First-principles data

HSEsol run on GaNi2Ag (P4/mmm) finished: wavenumber of the lowest-lying optical phonon at the Brillouin zone centre (negative if imaginary) = 110.9 1/cm
r²SCAN+rVV10 run on Rb4GeWSe6 (P1) finished: average Bader volume of Rb = 29.5 Å^3, average Bader volume of Ge = 19.1 Å^3, average Bader volume of W = 19.2 Å^3, average Bader volume of Se = 41.7 Å^3
r²SCAN with spin–orbit coupling run on rock-salt cesium iodide, conduction-band electrons finished: maximum power factor divided by relaxation time at 300 K = 8.9 ×10¹⁰ W/(m K² s), maximum power factor divided by relaxation time at 600 K = 32 ×10¹⁰ W/(m K² s), maximum power factor divided by relaxation time at 900 K = 62 ×10¹⁰ W/(m K² s)
DFT-r2SCAN run on strontium tantalum oxynitride (Cc) finished: calculated direct gap E_g^dir = 1.66 eV, bandgap calculated with spin–orbit coupling (SOC) = 1.60 eV; vs measured: SrTaO2N (alloy, I4/mcm): band gap 2.11 eV, band gap 2.16 eV (diffuse reflectance)
r²SCAN+rVV10 run on amorphous silicon oxynitride (N/(N+O) = 0.18) (remark: a learned potential made the glass) finished: optical relative permittivity ε_opt = 2.47, ε(0) = 4.57
DFT-r2SCAN run on calcium zirconate (R3c) finished: dimensionless Fröhlich coupling strength for electrons = 4.25, polaron binding energy E_pol (electron) = 363 meV, hole Fröhlich coupling constant = 4.66, hole-polaron binding energy E_b = 399 meV, effective longitudinal optical phonon frequency = 80 meV
DFT-r2SCAN run on Cu8Ge (I4/mmm) finished: modulus of rigidity = 48 GPa, elastic modulus = 130 GPa
DFT-r2SCAN run on Ti7Fe13O30 (P1) finished: modulus of rigidity = 67 GPa, elastic modulus = 181 GPa